Calculated properties

PET-OMat, harmonic, on a structure that the potential relaxed and DFT didn't gives lanthanum cobaltate (P-1, #2) a lowest Γ-point optical phonon frequency from a machine-learned potential (negative if imaginary) of 80 cm^-1, a highest Γ-point phonon frequency without LO-TO splitting (machine-learning potential) of 507 cm^-1, a lowest vibrational wavenumber among modes that double the unit cell (machine-learned force field, negative when imaginary) of 70 cm^-1, a most negative phonon frequency (MLIP, 0 if no imaginary modes) of 0 cm^-1, a highest phonon wavenumber calculated with a machine-learning force field of 507 cm^-1 and a MLIP-predicted mean phonon wavenumber of 271 cm^-1. In experiments on LaCoO3 (R-3c), the highest zone-centre phonon is 677 cm⁻¹ (Raman).

a learned potential, harmonic, on a structure that the potential relaxed and DFT didn't predicts that YNi$_2$Ir$_3$ (P6/mmm, #191) (element: Y) has a lowest Γ-point optical phonon frequency from a machine-learned potential (negative if imaginary) of 53 cm^-1, a highest Γ-point phonon frequency without LO-TO splitting (machine-learning potential) of 308 cm^-1, a lowest vibrational wavenumber among modes that double the unit cell (machine-learned force field, negative when imaginary) of 31 cm^-1, a most negative phonon frequency (MLIP, 0 if no imaginary modes) of 0 cm^-1, a highest phonon wavenumber calculated with a machine-learning force field of 330 cm^-1 and a MLIP-predicted mean phonon wavenumber of 157 cm^-1.

a learned potential, harmonic, on a structure that the potential relaxed and DFT didn't predicts that BiB$_3$S$_6$ (Cc, #9) has a lowest Γ-point optical phonon frequency from a machine-learned potential (negative if imaginary) of -8 cm^-1, a highest Γ-point phonon frequency without LO-TO splitting (machine-learning potential) of 988 cm^-1, a lowest vibrational wavenumber among modes that double the unit cell (machine-learned force field, negative when imaginary) of -17 cm^-1, a most negative phonon frequency (MLIP, 0 if no imaginary modes) of -17 cm^-1 and a highest phonon wavenumber calculated with a machine-learning force field of 998 cm^-1.

a learned potential, harmonic, on a structure that the potential relaxed and DFT didn't gives BaSnCl$_4$ (P4/mmm, #123) a lowest Γ-point optical phonon frequency from a machine-learned potential (negative if imaginary) of -77 cm^-1, a highest Γ-point phonon frequency without LO-TO splitting (machine-learning potential) of 211 cm^-1, a lowest vibrational wavenumber among modes that double the unit cell (machine-learned force field, negative when imaginary) of -79 cm^-1, a most negative phonon frequency (MLIP, 0 if no imaginary modes) of -79 cm^-1 and a highest phonon wavenumber calculated with a machine-learning force field of 225 cm^-1.

a learned potential, harmonic, on a structure that the potential relaxed and DFT didn't gives Na$_3$PSeS$_3$ (R3m, #160) a lowest Γ-point optical phonon frequency from a machine-learned potential (negative if imaginary) of 73 cm^-1, a highest Γ-point phonon frequency without LO-TO splitting (machine-learning potential) of 554 cm^-1, a lowest vibrational wavenumber among modes that double the unit cell (machine-learned force field, negative when imaginary) of -54 cm^-1, a most negative phonon frequency (MLIP, 0 if no imaginary modes) of -54 cm^-1 and a highest phonon wavenumber calculated with a machine-learning force field of 585 cm^-1.

a learned potential, harmonic, on a structure that the potential relaxed and DFT didn't predicts that CsCaInTe$_3$ (Cmcm, #63) (element: Cs) has a lowest Γ-point optical phonon frequency from a machine-learned potential (negative if imaginary) of 20 cm^-1, a highest Γ-point phonon frequency without LO-TO splitting (machine-learning potential) of 210 cm^-1, a lowest vibrational wavenumber among modes that double the unit cell (machine-learned force field, negative when imaginary) of 4 cm^-1, a most negative phonon frequency (MLIP, 0 if no imaginary modes) of 0 cm^-1, a highest phonon wavenumber calculated with a machine-learning force field of 216 cm^-1 and a MLIP-predicted mean phonon wavenumber of 101 cm^-1.

a learned potential, harmonic, on a structure that the potential relaxed and DFT didn't predicts that Na$_3$Li$_4$Zn$_3$Cl$_{13}$ (P6$_3$, #173) has a lowest Γ-point optical phonon frequency from a machine-learned potential (negative if imaginary) of 35 cm^-1, a highest Γ-point phonon frequency without LO-TO splitting (machine-learning potential) of 445 cm^-1, a lowest vibrational wavenumber among modes that double the unit cell (machine-learned force field, negative when imaginary) of 21 cm^-1, a most negative phonon frequency (MLIP, 0 if no imaginary modes) of 0 cm^-1, a highest phonon wavenumber calculated with a machine-learning force field of 462 cm^-1 and a MLIP-predicted mean phonon wavenumber of 184 cm^-1.

a learned potential, harmonic, on a structure that the potential relaxed and DFT didn't gives NiCoF4 (Cmmm) a lowest Γ-point optical phonon frequency from a machine-learned potential (negative if imaginary) of 66 cm^-1, a highest Γ-point phonon frequency without LO-TO splitting (machine-learning potential) of 538 cm^-1, a lowest vibrational wavenumber among modes that double the unit cell (machine-learned force field, negative when imaginary) of 78 cm^-1, a most negative phonon frequency (MLIP, 0 if no imaginary modes) of 0 cm^-1, a highest phonon wavenumber calculated with a machine-learning force field of 542 cm^-1 and a MLIP-predicted mean phonon wavenumber of 287 cm^-1.